DFT results

Experiment gives Co4Nb2O9 (P-3c1) an ordered moment of 3 μB (for Co, 4.2 K). GGA-PBE gives corundum-type Co<sub>4</sub>Nb<sub>2</sub>O<sub>9</sub> a spin moment of Co of 2.42 μB.
As measured, Co2FeGe (Fm-3m) has an ordered moment of 2.56 μB (for Fe, 5 K, powder neutron diffraction). HSE gives Heusler Co<sub>2</sub>FeGe (space group Fm-3m, #225) a spin moment of Co of 1.59 μB and a spin moment of Fe of 3.31 μB.